Computed values

formula	space group	system	theory	mean atomic volume [A^3/atom]	expt.
Ca$_2$Cd$_3$O$_5$	C2/m	-	DFT (r2SCAN)	13	-
Ga$_4$SrY	F-43m	-	DFT (LDA)	20	-
BLiNiO$_3$	C2/c	-	r2SCAN+U	9	-
InSe	Pnnm	-	r2SCAN+rVV10	26	-
Nb$_3$O$_{10}$Sr$_4$	I4/mmm	-	DFT (r2SCAN)	14	-
KNbO$_3$	Pm-3m	-	r2SCAN+D3	13	KNbO3 (P4mm): volume = 12.98 Å³/atom (diffraction)
ordered Si$_{0.5}$Ge$_{0.5}$	R-3m	-	GFN1-xTB (tight binding)	23	-
CuMg$_2$ScSe$_4$	I-4	under 6 GPa pressure	hybrid DFT (HSE06)	23	-